Calculated properties

2H-SnS2 (P-3m1), N on S's site by r2SCAN+rVV10 with HSE06 band edges (remark: further charges may be stable) -> emission width at 300 K (hole capture at charge -1) 0.42 eV
Pb0.733La0.267Te (Fm-3m, #225), configurationally random alloy by HSE06 (remark: The cell didn't keep the structure that is given, since its atoms moved up to 1.1 Å from their sites, so its values are those of a distorted form) -> calculated band gap 0.2 eV
GaBN2 (P3m1, #156), (0001) biaxial strain, ε_∥ = +2%, ε_⊥ = 0 by GW (G0W0@r2SCAN) -> calculated smallest direct gap 4.863 eV
La3ScIn2 (Cmmm, #65) by r²SCAN -> quadrupole coupling size (In) 69.7 MHz, highest NQR line (In) 11.4 MHz
ordered Mg0.5Zn0.5Te (R3m, #160), electron transport by HSE06 with spin–orbit coupling -> Seebeck coefficient at 300 K (doping 1e+18 per cm³) -251 μV/K, Seebeck coefficient at 300 K (doping 1e+19 per cm³) -93 μV/K, Seebeck coefficient at 300 K (doping 1e+20 per cm³) -26 μV/K
Ca5CuO6 (C2/m, #12), (10-1) surface plane, top layer O, then Ca5CuO4, from the bulk band edges by HSE06 -> surface electron affinity 1.7 eV
YTiS3 (Pnma, #62) by r²SCAN -> field gradient Vzz (Y) -6.11 ×10²¹ V/m², field gradient's asymmetry (Y) 0.38, field gradient Vzz (Ti) 3.86 ×10²¹ V/m², field gradient's asymmetry (Ti) 0.80, quadrupole coupling size (Ti) 23.1 MHz, highest NQR line (Ti) 4.60 MHz
SmPt4In (F-43m, #216) by r²SCAN -> absorption of a small sphere in water (400 to 700 nm) 13 μm²/μm³, absorption of a small sphere in water (700 to 1350 nm) 4.6 μm²/μm³
La3Se4 (I-43d), (332) surface by r²SCAN -> surface energy 0.6 J/m2
Nb4InC2Bi (P-6m2, #187) by r²SCAN -> electrons per atom (filled shells, Nb 4d) 4.1, band centre from the Fermi level (filled shells, Nb 4d) -3.12 eV, electrons per atom (filled shells, In 5s) 1.1, band centre from the Fermi level (filled shells, In 5s) -5.80 eV, electrons per atom (filled shells, In 5p) 2.1, band centre from the Fermi level (filled shells, In 5p) -2.94 eV
Ni3VO4(AsO4) (C2/m, #12) by r2SCAN+U -> formation energy -1.7 eV/atom
Pt2CuB2 (I4/mmm, #139) by r²SCAN -> calculated band gap 0.0 eV
Cs2LaLuS4 (P-3m1) by r2SCAN+rVV10 -> formation energy -2.1 eV/atom
LaCoP (I41md, #109) by r²SCAN -> plasma frequency 0.75 eV, rms Fermi velocity 1.43 ×10⁵ m/s, resistivity times mean free path 156 ×10⁻¹⁶ Ω m², lowest plasma frequency 0.55 eV, highest plasma frequency 1.04 eV, resistivity times mean free path along best axis 94.4 ×10⁻¹⁶ Ω m²
Ba7Sn(BO3)6 (R-3, #148) by r²SCAN -> elastic constant (C15) 2.9 GPa
Tm3Fe2Ge3 (Cmcm, #63) by r²SCAN (remark: 4f moments left out) -> log moment slope with log volume 0.89, hydrostatic bulk modulus 96.4 GPa
LiBaSb (P63/mmc, #194), (0001) surface plane, top layer half a plane of Ba, then LiSb by r2SCAN+rVV10 (remark: The ionisation energy lies outside the usual range, so it may be wrong) -> outer atoms move out from slab middle (Ba) -0.40 Å
K6Au4BrCl (I4/mmm, #139) by r²SCAN -> lowest optical phonon at the zone centre (negative if imaginary) 14.74 cm⁻¹
Ca2Rh3Si (R-3m) by r²SCAN -> formation energy -0.7 eV/atom
MnO (P63/m, #176) by r2SCAN+U -> bulk modulus 89 GPa [measured: MnO (Fm-3m): bulk modulus = 144 GPa (powder, high-pressure X-ray diffraction)]
LaPd2Au (Pmma, #51) by r²SCAN -> shear modulus 33.4 GPa, Young's modulus 90.6 GPa, Poisson ratio 0.36, density 11.1 g/cm³, hydrostatic bulk modulus 103 GPa
HfSn4S8Se2 (C2/m, #12), (001) in-plane biaxial strain of -3% by SevenNet-l3i5+D3(BJ) (machine-learned potential) -> energy relative to the unstrained cell 10.62 meV/atom, mean in-plane stress, positive in tension -2.676 GPa
Ti(SeO3)2 (P21/c, #14), F_O center, at (0.1, 0.05, 0.75) on a 4e lattice site by HSE06 -> transition level above valence band (+1/0) 3.02 eV, transition level below conduction band (+1/0) 1.00 eV, transition level above valence band (0/-1) 3.13 eV, transition level below conduction band (0/-1) 0.90 eV
BeO (Fm-3m, #225) by HSE06 -> magnetic moment 0.0 μB/atom
Sc3ZrAg2 (P4/mmm, #123) by r²SCAN -> formation energy -0.2 eV/atom
Lu4Zr3O12 (P1, #1), p-type carriers by r2SCAN with spin–orbit coupling (remark: The holes are so heavy that they may hop rather than move in bands, which the calculation assumes) -> Seebeck coefficient at 300 K (doping 1e+18 per cm³) 771 μV/K, Seebeck coefficient at 300 K (doping 1e+19 per cm³) 572 μV/K, Seebeck coefficient at 300 K (doping 1e+20 per cm³) 374 μV/K, Seebeck coefficient at 300 K (doping 1e+21 per cm³) 174 μV/K
Ti2PtPdGa2 (P-6m2, #187), P = 4 GPa by GGA-PBEsol -> lowest optical phonon at the zone centre (negative if imaginary) 78.70 cm⁻¹
Er2CoB6 (P4/mbm, #127) by r²SCAN -> bulk modulus 190 GPa
Hf2TiPt9 (P4/mmm) by r²SCAN -> formation energy -1.1 eV/atom
AlB2-type MnB2 by HSEsol -> Debye temperature 928 K [measured: Debye temperature = 630 K (calorimetric, low-temperature heat capacity)]
NiCo3O8 (Cmc21, #36) by r2SCAN+U -> nearest neighbours (Co–O) 1.80 Å, nearest neighbours (Ni–O) 1.85 Å
double perovskite LiLa2MoO6 by r2SCAN+U -> formation energy -3.0 eV/atom